DFT results

Formula  Symmetry  System  Theory  Remark  Result  measured
GaMg₂PN₄  Pmn2₁  Ga-site vacancy, at the allowed chemical potentials that minimize its formation energy  r2SCAN with HSE06 band edges  -  formation energy at the VBM for charge state +3 5.12 eV; formation energy at the VBM for charge state +2 5.37 eV; formation energy at the VBM for charge state -2 9.46 eV; formation energy at the VBM for charge state -3 11.93 eV  -
amorphous Si55B23Al22 oxynitride with 50% N  -  -  r2SCAN+rVV10  a learned potential made the glass  harmonic heat capacity at 100 K 0.211 J/(g K); harmonic heat capacity at 150 K 0.372 J/(g K); harmonic heat capacity at 200 K 0.518 J/(g K); harmonic heat capacity at 250 K 0.644 J/(g K); harmonic heat capacity at 300 K 0.751 J/(g K); harmonic heat capacity at 400 K 0.913 J/(g K)  -
ordered PtSe₁.₅Te₀.₅  C2/m  free-standing 2D crystal, 1L nanosheet  rVV10  -  cleavage energy Ecl 0.5 J/m2  -
AuAgS  P2₁/m  -  rVV10  -  polycrystalline shear modulus in the Voigt-Reuss-Hill approximation 10.23 GPa; isotropic Young's modulus in the Voigt–Reuss–Hill (VRH) scheme 28.07 GPa; Poisson's ratio (Hill) 0.373; isotropic aggregate VP 2.508 km s⁻¹; aggregate shear-wave velocity VS 1.129 km s⁻¹  -
CrW₃B₄  Imm2  -  r2SCAN  metallic, and in good metals electrons carry most of the heat  B/G 1.49; longitudinal elastic wave velocity (vl) 6.77 km s⁻¹; transverse wave speed cT 4.03 km s⁻¹; average sound speed v_avg 4.46 km s⁻¹; Debye temperature θD 617 K; κL,min 1.8 W/(m·K)  -
CuBSe₂  Pna2₁  substitutional Br impurity at the Se site, Wyckoff position 4a (0.06, 0.6, 0.66)  r2SCAN with HSE06 band edges  -  unpaired-spin count for q = +1 0.00; unpaired-spin count for q = 0 1; unpaired-spin count for q = -1 0.00  -
Ca2LaZn2  P4/mbm  -  r2SCAN  -  unsigned quadrupole coupling constant (QCC) of La 24.7 MHz; max. NQR freq. (La) 5.29 MHz; Zn-site Vzz -3.84 ×10²¹ V/m²; asymmetry parameter η of the Zn EFG tensor 0.75; unsigned quadrupole coupling constant (QCC) of Zn 11.3 MHz; max. NQR freq. (Zn) 3.12 MHz  -
Ba3MgGe2  Ibam  electrons  r2SCAN with spin–orbit coupling  The undoped crystal's own electrons and holes change the coefficient by 10 μV/K or more up to 10¹⁹ per cm³ at 600 K and up to 10²⁰ at 900 K, and the second set's often at heavier doping and lower temperature too. Those values hang on the gap, and on giving electrons and holes the same relaxation time. r2SCAN usually makes a gap too narrow. HSE06 gives these bands a gap of 0.46 eV  thermoelectric power at 900 K and a carrier density of 1e+18 cm⁻³ -99 μV/K; thermoelectric power at 900 K and a carrier density of 1e+19 cm⁻³ -138 μV/K; thermoelectric power at 900 K and a carrier density of 1e+20 cm⁻³ -198 μV/K; thermoelectric power at 900 K and a carrier density of 1e+21 cm⁻³ -116 μV/K  -
CsHgNpTe3  Cmcm  -  r2SCAN+rVV10  -  μ_0M_s 0.21 T  -
Be2PN3  Cmc21  at 5 GPa  PBEsol  -  average volume per atom 8 Å³ per atom  -
aluminium monosulfide  P2/m  -  r2SCAN, from the elastic constants  -  polycrystalline longitudinal sound velocity 4.80 km s⁻¹; polycrystalline shear wave velocity vs 2.55 km s⁻¹; Debye temperature θD calculated from elastic constants 243 K  -
NiLaSi₃  Cmmm  -  r2SCAN  -  density ρ 5.24 g/cm^3  -
K4Ge(P2S6)2  C2/c  -  RPBE  it relaxed far from the starting structure  average volume per atom 34 Å³ per atom  volume 25.91 Å³/atom (293 K, diffraction)
CaScTiIr2  I-4m2  -  r2SCAN  metallic, and in good metals electrons carry most of the heat  B/G 3.27; longitudinal elastic wave velocity (vl) 4.45 km s⁻¹; transverse wave speed cT 2.07 km s⁻¹; average sound speed v_avg 2.33 km s⁻¹; Debye temperature θD 255 K; κL,min 0.64 W/(m·K)  -
WTa₂Sc₃C₆  C2/m  -  r2SCAN  -  occupation n_3d per Sc atom 1.8; occupation n_5d per Ta atom 3.6; occupation n_5d per W atom 4.4; occupation n_2p per C atom 3.4; centre of gravity of the occupied C 2p states with respect to the Fermi energy -3.44 eV  -
Lu₂Ba₃O₇  I4/mmm  at 3 GPa  r2SCAN  -  volumetric strain -2.698 %  -
Nb4C2AsS  P-6m2  -  r2SCAN  -  E_form -0.8 eV atom⁻¹  -
BiPd₅(0001)  P3̄m1  slab: large  RPBE  -  hydrogen adsorption energy calculated with the RPBE functional -0.36 eV; sulfur adsorption energy calculated with the RPBE functional -0.79 eV; hydrogen adsorption energy minus sulfur adsorption energy calculated with the RPBE functional 0.43 eV  -
Hf₃PdS₆  R3̄  -  r2SCAN  -  partial DOS of Pd 4d states at EF per eV and Pd atom 0.29; partial DOS of Hf 5d states at EF per eV and Hf atom 0.098; partial DOS of S 3p states at EF per eV and S atom 0.047  -
AlCsP₂Se₂S₅  C2  -  r2SCAN+rVV10  -  average volume per atom 26 Å³ per atom  -
Pu₃BiNa₄S₈  R3̄m  for T = 300 K  r2SCAN  -  lattice thermal conductivity (kL) 2.2 W/(m·K); isotopically pure lattice thermal conductivity 2.2 W/(m·K); κL at 100 nm grain size 1.5 W/(m·K); lattice component of thermal diffusivity 1.3 mm²/s; heat capacity at constant volume (Cv) 1.64 MJ/(m³ K); anharmonic phonon linewidth as a percentage of phonon frequency (weighted by heat capacity) 3.3  -
hexagonal Pt₂B(101̄0)/monoclinic ScAl₃N₄(010) [wurtzite (11-20)] interface  -  -  r2SCAN+rVV10  this method failed a lab check: work of separation  interface separation energy 3.18 J/m2  -
calcium wolframate  P2/c  -  HSE06+BSE  -  exciton binding energy (lowest direct state) 1.402 eV; E_opt (first bright exciton) 4.143 eV; index of refraction n at a wavelength of 589 nm accounting for electron-hole attraction 2.139  CaWO4 (scheelite, I41/a): refractive index 1.92 (at 589 nm, mean index)
indium β-alumina (Al₁₁InO₁₇)  -  for T = 600 K  r2SCAN  -  κL,a 4.6 W/(m·K); b-axis lattice thermal conductivity 4.6 W/(m·K); lattice thermal conductivity along [001] 2.1 W/(m·K)  -